Experiment gives Mg (P63/mmc) a linear thermal expansion coefficient of 26 10⁻⁶/K (hexagonal), a linear thermal expansion coefficient of 25 10⁻⁶/K (hcp, in the basal plane, 293 K), a Grüneisen parameter of 1.42, a heat capacity of 25 J/(mol K) (300 K) and a standard entropy of 32.69 J/(mol K) (298 K). hcp Mg [P63/mmc] was studied in PBEsol, where its min. optical phonon freq. at Γ (imag. as negative) equals 126.4 cm⁻¹, its mean coefficient of linear thermal expansion at T = 300 K equals 23.32 ppm/K, its CTE perpendicular to c at 300 K equals 20.69 ppm/K, its mode-averaged Grüneisen parameter at T = 300 K equals 1.516, its Cp at 300 K equals 24.51 J/(mol K) and its S_298.15 equals 31.52 J/(mol K). Within PBEsol, Laves phase RbBi2 is found to have a min. optical phonon freq. at Γ (imag. as negative) of 46.75 cm⁻¹, a mean coefficient of linear thermal expansion at T = 300 K of 24.93 ppm/K, a mode-averaged Grüneisen parameter at T = 300 K of 2.190, a Cp at 300 K of 78.96 J/(mol K) and a S_298.15 of 175.38 J/(mol K). Experiment gives Zr (P63/mmc) a linear thermal expansion coefficient of 5.78 10⁻⁶/K (hcp), a Grüneisen parameter of 0.771, a heat capacity of 25.5 J/(mol K) (hcp, 293 K) and a standard entropy of 38.9 J/(mol K) (hcp, 298 K). Within PET-OMAD-S (machine-learned potential), α-Zr is found to have a min. optical phonon freq. at Γ (imag. as negative) of 66.16 cm⁻¹, a mean coefficient of linear thermal expansion at T = 300 K of 6.714 ppm/K, a mode-averaged Grüneisen parameter at T = 300 K of 0.983, a Cp at 300 K of 24.28 J/(mol K) and a S_298.15 of 39.36 J/(mol K). In the lab, PdTe (P63/mmc) shows a heat capacity of 12.261 cal/(mol K) (298 K). kotulskite (PdTe) [No. 194] was studied in PET-OMAD-S (machine-learned potential), where its min. optical phonon freq. at Γ (imag. as negative) equals 83.59 cm⁻¹, its mean coefficient of linear thermal expansion at T = 300 K equals 13.17 ppm/K, its CTE perpendicular to c at 300 K equals 12.84 ppm/K, its CTE ∥ c at 300 K equals 13.83 ppm/K, its mode-averaged Grüneisen parameter at T = 300 K equals 2.253 and its Cp at 300 K equals 49.98 J/(mol K). Cu3Au-type NaPb3 was studied in PBEsol, where its min. optical phonon freq. at Γ (imag. as negative) equals 52.58 cm⁻¹, its mean coefficient of linear thermal expansion at T = 300 K equals 23.82 ppm/K, its mode-averaged Grüneisen parameter at T = 300 K equals 1.910, its Cp at 300 K equals 103.76 J/(mol K) and its S_298.15 equals 218.96 J/(mol K). In the lab, ZnS (phase not stated) at ambient pressure shows a Grüneisen parameter of 0.75 (high-temperature value, thermal expansion) and a heat capacity of 11 cal/(mol K). In the lab, ZnS (wurtzite 2H, P63mc) at ambient pressure shows a linear thermal expansion coefficient of 6.2 10⁻⁶/K (298 K, average coefficient). Within PET-OMAD-S (machine-learned potential), wurtzite ZnS [No. 186] (under 5 GPa pressure) is found to have a min. optical phonon freq. at Γ (imag. as negative) of 62.90 cm⁻¹, a mean coefficient of linear thermal expansion at T = 300 K of 3.997 ppm/K, a CTE perpendicular to c at 300 K of 1.569 ppm/K, a CTE ∥ c at 300 K of 8.855 ppm/K, a mode-averaged Grüneisen parameter at T = 300 K of 0.582 and a Cp at 300 K of 44.28 J/(mol K). In the lab, Mg2Ge (Fm-3m) at ambient pressure shows a linear thermal expansion coefficient of 15 10⁻⁶/K (300 K, quoted from Chung et al.), a Grüneisen parameter of 1.38 (high-temperature value, thermal expansion), a heat capacity of 16.62 cal/(mol K) (298 K) and a standard entropy of 20.67 cal/(mol K) (298 K). Within PBEsol, cubic Mg2Ge (under 4.5 GPa pressure) is found to have a min. optical phonon freq. at Γ (imag. as negative) of 244.7 cm⁻¹, a mean coefficient of linear thermal expansion at T = 300 K of 11.34 ppm/K, a mode-averaged Grüneisen parameter at T = 300 K of 1.268, a Cp at 300 K of 69.09 J/(mol K) and a S_298.15 of 82.56 J/(mol K). Within PET-OMAD-S (machine-learned potential), delafossite CuGaO2 (under 20 GPa pressure) is found to have a min. optical phonon freq. at Γ (imag. as negative) of 108.0 cm⁻¹, a mean coefficient of linear thermal expansion at T = 300 K of 3.700 ppm/K, a CTE perpendicular to c at 300 K of 6.808 ppm/K, a CTE ∥ c at 300 K of -2.515 ppm/K, a mode-averaged Grüneisen parameter at T = 300 K of 0.849 and a Cp at 300 K of 73.52 J/(mol K). Experimentally, LiI (Fm-3m) has a linear thermal expansion coefficient of 59.4 10⁻⁶/K (293 K), a linear thermal expansion coefficient of 56 10⁻⁶/K (273 to 350 K), a Grüneisen parameter of 2.22 (298.15 K, thermodynamic) and a heat capacity of 51 J/(mol K) (298.15 K, evaluated compilation). Within PET-OMAD-S (machine-learned potential), wurtzite LiI is found to have a min. optical phonon freq. at Γ (imag. as negative) of 26.38 cm⁻¹, a mean coefficient of linear thermal expansion at T = 300 K of 39.68 ppm/K, a CTE perpendicular to c at 300 K of 41.71 ppm/K, a CTE ∥ c at 300 K of 35.63 ppm/K, a mode-averaged Grüneisen parameter at T = 300 K of 1.429 and a Cp at 300 K of 48.82 J/(mol K). AlBAs2 [R3m] was studied in PBEsol, where its min. optical phonon freq. at Γ (imag. as negative) equals 84.69 cm⁻¹, its mean coefficient of linear thermal expansion at T = 300 K equals 5.206 ppm/K, its CTE perpendicular to c at 300 K equals 6.219 ppm/K, its CTE ∥ c at 300 K equals 3.180 ppm/K, its mode-averaged Grüneisen parameter at T = 300 K equals 0.746 and its Cp at 300 K equals 82.08 J/(mol K). When Li2O (Fm-3m) at ambient pressure is measured, the linear thermal expansion coefficient is 33.6 10⁻⁶/K (300 to 1280 K, mean linear coefficient), the heat capacity is 54.18 J/(mol K) (298.15 K) and the standard entropy is 37.57 J/(mol K) (298 K). Within LDA, antifluorite Li2O (under 10 GPa pressure) is found to have a min. optical phonon freq. at Γ (imag. as negative) of 561.8 cm⁻¹, a mean coefficient of linear thermal expansion at T = 300 K of 11.19 ppm/K, a mode-averaged Grüneisen parameter at T = 300 K of 1.201, a Cp at 300 K of 46.92 J/(mol K) and a S_298.15 of 28.395 J/(mol K). Within PET-OMAD-S (machine-learned potential), trigonal YOF is found to have a min. optical phonon freq. at Γ (imag. as negative) of 132.3 cm⁻¹, a mean coefficient of linear thermal expansion at T = 300 K of 13.79 ppm/K, a mode-averaged Grüneisen parameter at T = 300 K of 2.141, a Cp at 300 K of 64.05 J/(mol K) and a S_298.15 of 63.84 J/(mol K). Within PBEsol, InAlP2 [P3m1] is found to have a min. optical phonon freq. at Γ (imag. as negative) of 72.24 cm⁻¹, a mean coefficient of linear thermal expansion at T = 300 K of 3.354 ppm/K, a CTE perpendicular to c at 300 K of 3.340 ppm/K, a CTE ∥ c at 300 K of 3.382 ppm/K, a mode-averaged Grüneisen parameter at T = 300 K of 0.480 and a Cp at 300 K of 87.04 J/(mol K). Within PBEsol, ZrPd2 [I4/mmm] is found to have a min. optical phonon freq. at Γ (imag. as negative) of 133.4 cm⁻¹, a mean coefficient of linear thermal expansion at T = 300 K of 10.21 ppm/K, a CTE perpendicular to c at 300 K of 9.524 ppm/K, a CTE ∥ c at 300 K of 11.58 ppm/K, a mode-averaged Grüneisen parameter at T = 300 K of 2.157 and a Cp at 300 K of 74.73 J/(mol K). Cr3Sn [No. 223] was studied in PBEsol, where its min. optical phonon freq. at Γ (imag. as negative) equals 93.66 cm⁻¹, its mean coefficient of linear thermal expansion at T = 300 K equals 8.298 ppm/K, its mode-averaged Grüneisen parameter at T = 300 K equals 1.863, its Cp at 300 K equals 94.24 J/(mol K) and its S_298.15 equals 107.48 J/(mol K). Measurements on BaSnO3 (cubic, Pm-3m) at ambient pressure find a linear thermal expansion coefficient of 9.3 10⁻⁶/K (ceramic, 300 to 1773 K, about 95% dense, dilatometry). Within PBEsol, cubic BaSnO3 [Pm-3m] (at 10 GPa) is found to have a min. optical phonon freq. at Γ (imag. as negative) of 144.6 cm⁻¹, a mean coefficient of linear thermal expansion at T = 300 K of 6.505 ppm/K, a mode-averaged Grüneisen parameter at T = 300 K of 1.539, a Cp at 300 K of 102.15 J/(mol K) and a S_298.15 of 116.60 J/(mol K). Within PET-OMAD-S (machine-learned potential), NbP [No. 109] (under 6 GPa pressure) is found to have a min. optical phonon freq. at Γ (imag. as negative) of 178.0 cm⁻¹, a mean coefficient of linear thermal expansion at T = 300 K of 6.357 ppm/K, a mode-averaged Grüneisen parameter at T = 300 K of 1.636, a Cp at 300 K of 43.00 J/(mol K) and a S_298.15 of 43.12 J/(mol K). Within PET-OMAD-S (machine-learned potential), Cu3Au-type Pt3In is found to have a min. optical phonon freq. at Γ (imag. as negative) of 107.9 cm⁻¹, a mean coefficient of linear thermal expansion at T = 300 K of 10.89 ppm/K, a mode-averaged Grüneisen parameter at T = 300 K of 2.619, a Cp at 300 K of 99.40 J/(mol K) and a S_298.15 of 165.04 J/(mol K). Within PET-OMAD-S (machine-learned potential), Be5Co [No. 216] is found to have a min. optical phonon freq. at Γ (imag. as negative) of 285.3 cm⁻¹, a mean coefficient of linear thermal expansion at T = 300 K of 11.46 ppm/K, a mode-averaged Grüneisen parameter at T = 300 K of 1.411, a Cp at 300 K of 102.78 J/(mol K) and a S_298.15 of 77.34 J/(mol K). Measurements on Y (P63/mmc) at ambient pressure find a Grüneisen parameter of 0.89. Measurements on Y (hcp, P63/mmc) at ambient pressure find a linear thermal expansion coefficient of 10.6 10⁻⁶/K (298 K). Measurements on Y (hexagonal, P63/mmc) at ambient pressure find a heat capacity of 25.3 J/(mol K) (298 K). Measurements on Y (α, P63/mmc) at ambient pressure find a standard entropy of 44.4 J/(mol K) (298 K). hcp Y (under 4 GPa pressure) was studied in PET-OMAD-S (machine-learned potential), where its min. optical phonon freq. at Γ (imag. as negative) equals 94.74 cm⁻¹, its mean coefficient of linear thermal expansion at T = 300 K equals 7.571 ppm/K, its mode-averaged Grüneisen parameter at T = 300 K equals 0.746, its Cp at 300 K equals 24.49 J/(mol K) and its S_298.15 equals 43.43 J/(mol K). In experiments on SiO2 (stishovite, P42/mnm) at ambient pressure, the linear thermal expansion coefficient is 8 10⁻⁶/K (along a, 291 to 773 K), the linear thermal expansion coefficient is 4.1 10⁻⁶/K (along c, 298 to 673 K), the Grüneisen parameter is 1.2 and the heat capacity is 42.3 J/(mol K). stishovite (SiO2) [No. 136] (under 16 GPa pressure) was studied in PBEsol, where its min. optical phonon freq. at Γ (imag. as negative) equals 196.4 cm⁻¹, its mean coefficient of linear thermal expansion at T = 300 K equals 2.819 ppm/K, its CTE perpendicular to c at 300 K equals 3.210 ppm/K, its CTE ∥ c at 300 K equals 2.035 ppm/K, its mode-averaged Grüneisen parameter at T = 300 K equals 1.045 and its Cp at 300 K equals 39.99 J/(mol K). Within PET-OMAD-S (machine-learned potential), purple plague (AuAl2) is found to have a min. optical phonon freq. at Γ (imag. as negative) of 221.4 cm⁻¹, a mean coefficient of linear thermal expansion at T = 300 K of 11.57 ppm/K, a mode-averaged Grüneisen parameter at T = 300 K of 1.677, a Cp at 300 K of 69.78 J/(mol K) and a S_298.15 of 91.17 J/(mol K). Experiment gives BN (w-BN, wurtzite, P63mc) at ambient pressure a heat capacity of 16.45 J/(mol K) (298.15 K, adiabatic calorimetry). Experiment gives BN (wurtzite, P63mc) at ambient pressure a linear thermal expansion coefficient of 2.7 10⁻⁶/K (296 K), a linear thermal expansion coefficient of 2.3 10⁻⁶/K (in the basal plane, 300 K) and a linear thermal expansion coefficient of 2.6 10⁻⁶/K (along c, 300 K). Within PBEsol, w-BN [P63mc] (at 8 GPa) is found to have a min. optical phonon freq. at Γ (imag. as negative) of 469.5 cm⁻¹, a mean coefficient of linear thermal expansion at T = 300 K of 1.446 ppm/K, a CTE perpendicular to c at 300 K of 1.436 ppm/K, a CTE ∥ c at 300 K of 1.466 ppm/K, a mode-averaged Grüneisen parameter at T = 300 K of 0.794 and a Cp at 300 K of 15.806 J/(mol K). In the lab, Al4C3 (R-3m) at ambient pressure shows a heat capacity of 116.8 J/(mol K) (powder, 298.15 K, adiabatic calorimetry). Within PBEsol, rhombohedral Al4C3 (under 10 GPa pressure) is found to have a min. optical phonon freq. at Γ (imag. as negative) of 166.0 cm⁻¹, a mean coefficient of linear thermal expansion at T = 300 K of 4.263 ppm/K, a CTE perpendicular to c at 300 K of 3.798 ppm/K, a CTE ∥ c at 300 K of 5.193 ppm/K, a mode-averaged Grüneisen parameter at T = 300 K of 1.073 and a Cp at 300 K of 111.44 J/(mol K). YRu2Ge2 [I4/mmm] was studied in PET-OMAD-S (machine-learned potential), where its min. optical phonon freq. at Γ (imag. as negative) equals 108.0 cm⁻¹, its mean coefficient of linear thermal expansion at T = 300 K equals 8.731 ppm/K, its mode-averaged Grüneisen parameter at T = 300 K equals 1.592, its Cp at 300 K equals 117.75 J/(mol K) and its S_298.15 equals 162.55 J/(mol K). Within PET-OMAD-S (machine-learned potential), Li2AuSn [No. 216] (under 8 GPa pressure) is found to have a min. optical phonon freq. at Γ (imag. as negative) of 148.5 cm⁻¹, a mean coefficient of linear thermal expansion at T = 300 K of 13.27 ppm/K, a mode-averaged Grüneisen parameter at T = 300 K of 1.651, a Cp at 300 K of 89.72 J/(mol K) and a S_298.15 of 120.64 J/(mol K). Within PET-OMAD-S (machine-learned potential), Al2PN [P-4m2] is found to have a min. optical phonon freq. at Γ (imag. as negative) of 211.6 cm⁻¹, a mean coefficient of linear thermal expansion at T = 300 K of 6.021 ppm/K, a mode-averaged Grüneisen parameter at T = 300 K of 1.048, a Cp at 300 K of 75.80 J/(mol K) and a S_298.15 of 66.28 J/(mol K). Within PBEsol, B20 OsSi is found to have a min. optical phonon freq. at Γ (imag. as negative) of 119.1 cm⁻¹, a mean coefficient of linear thermal expansion at T = 300 K of 4.375 ppm/K, a mode-averaged Grüneisen parameter at T = 300 K of 1.150, a Cp at 300 K of 43.28 J/(mol K) and a S_298.15 of 50.60 J/(mol K). As measured, ZnTe (F-43m) has a linear thermal expansion coefficient of 8.3 10⁻⁶/K and a linear thermal expansion coefficient of 8.2 10⁻⁶/K (300 K). As measured, ZnTe (sphalerite, F-43m) has a linear thermal expansion coefficient of 8.19 10⁻⁶/K (300 K) and a heat capacity of 51 J/(mol K) (298 K). As measured, ZnTe (zincblende, F-43m) has a Grüneisen parameter of 0.07 (low-temperature limit, from thermal expansion). Within PBEsol, wurtzite ZnTe is found to have a min. optical phonon freq. at Γ (imag. as negative) of 44.24 cm⁻¹, a mean coefficient of linear thermal expansion at T = 300 K of 7.951 ppm/K, a CTE perpendicular to c at 300 K of 7.857 ppm/K, a CTE ∥ c at 300 K of 8.140 ppm/K, a mode-averaged Grüneisen parameter at T = 300 K of 0.838 and a Cp at 300 K of 48.36 J/(mol K). NbTaMo2 [Fm-3m] was studied in PET-OMAD-S (machine-learned potential), where its min. optical phonon freq. at Γ (imag. as negative) equals 175.3 cm⁻¹, its mean coefficient of linear thermal expansion at T = 300 K equals 6.779 ppm/K, its mode-averaged Grüneisen parameter at T = 300 K equals 1.763, its Cp at 300 K equals 95.16 J/(mol K) and its S_298.15 equals 128.12 J/(mol K). NbP2 [C2/m] was studied in PBEsol, where its min. optical phonon freq. at Γ (imag. as negative) equals 166.1 cm⁻¹, its mean coefficient of linear thermal expansion at T = 300 K equals 5.191 ppm/K, its mode-averaged Grüneisen parameter at T = 300 K equals 1.132, its Cp at 300 K equals 64.23 J/(mol K) and its S_298.15 equals 62.55 J/(mol K). Ba2CuO2Cl [No. 166] was studied in PET-OMAD-S (machine-learned potential), where its min. optical phonon freq. at Γ (imag. as negative) equals 41.56 cm⁻¹, its mean coefficient of linear thermal expansion at T = 300 K equals 13.26 ppm/K, its mode-averaged Grüneisen parameter at T = 300 K equals 1.143, its Cp at 300 K equals 136.26 J/(mol K) and its S_298.15 equals 209.58 J/(mol K).